rutile ruthenium dioxide, uniaxially strained by +0.5% along [001] / WC / atomic volume 10.4 Å3/atom; vs experimental value: unstrained RuO2 (P42/mnm): volume 10.45 Å³/atom (diffraction)
HfZrCSi in No. 123 / DFT (PBE) / atomic volume 16.2 Å3/atom